Calculated properties

| Compound | Space group | Case | Functional | Remark | Result | experimental value |
|---|---|---|---|---|---|---|
| SrCoP2O8 | C2/m, #12 | - | r2SCAN+U | - | calculated least direct gap 1.01 eV | - |
| VWB2 (vanadium tungsten boride) | Pmc21, #26 | - | DFT-r2SCAN | - | nearest neighbours (B–B) 1.83 Å; nearest neighbours (V–B) 2.25 Å; nearest neighbours (W–B) 2.28 Å | - |
| V-Mn-Al-Ga compound V3Mn6Al2Ga | Immm, #71 | - | DFT-r2SCAN | doubtful | volume 13.9 Å³/atom | - |
| clinopyroxene MnCaSi2O6 | - | double counting: following, bands: pbesol, kelvin: 600 | PBEsol+DMFT at 600 K | - | magnetic ions' share of the states at the poorer edge of the gap by DMFT, taken as 0 if there is no gap or a wide band sets it 0.00 % | - |
| Cs2AlF5 | Pmn21 | - | DFT-r2SCAN | - | electron effective mass 0.54 m_e | - |
| ferberite (WFeO4) | P2/c, #13 | - | r2SCAN+U | - | density 7.46 g/cm³; energy above competing phases -78 meV/atom | density = 7.5 g/cm³ (ferberite, specific gravity) |
| MgGeP2 | P-4m2 | - | HSE06 with spin–orbit coupling | - | undoped conductivity over relaxation time (a, 600 K) 0.00082 ×10¹⁸ per Ω m s; undoped conductivity over relaxation time (a, 900 K) 0.042 ×10¹⁸ per Ω m s; undoped conductivity over relaxation time (c, 600 K) 0.00053 ×10¹⁸ per Ω m s; undoped conductivity over relaxation time (c, 900 K) 0.026 ×10¹⁸ per Ω m s | - |
| NiTiO3 (nickel titanium oxide) | P1, #1 | - | r2SCAN+U | - | magnetisation 0.35 T | NiTiO3 (R-3): saturation moment per atom = 0.446 μB (in a saturating field, 1.5 K, pulsed-field magnetisation) |
| TiSi (titanium silicide) | Cmcm, #63 | - | DFT-r2SCAN | - | rms displacement at 298 K (Ti, a) 0.062 Å; rms displacement at 298 K (Ti, b) 0.060 Å; rms displacement at 298 K (Ti, c) 0.063 Å; rms displacement at 298 K (Si, a) 0.067 Å; rms displacement at 298 K (Si, b) 0.064 Å; rms displacement at 298 K (Si, c) 0.060 Å | - |
| m-ZrO2 | - | W_{i} defect | DFT-HSE06 | further charges may be stable | zero phonon line (electron capture at charge +4) 2.74 eV; emission peak if radiative (electron capture at charge +4) 1.64 eV | - |
| Ta-Rh-Cu compound TaRhCu | Ama2, #40 | - | DFT-r2SCAN | - | absorption of a small sphere in water (400 to 700 nm) 7.7 μm²/μm³; absorption of a small sphere in water (700 to 1350 nm) 4.5 μm²/μm³ | - |
| (111) Heusler InAg2Gd surface | - | terminated by half a layer of In over Ag | DFT-r2SCAN | - | moment within spheres of topmost atoms (Gd) 7.14 μB | - |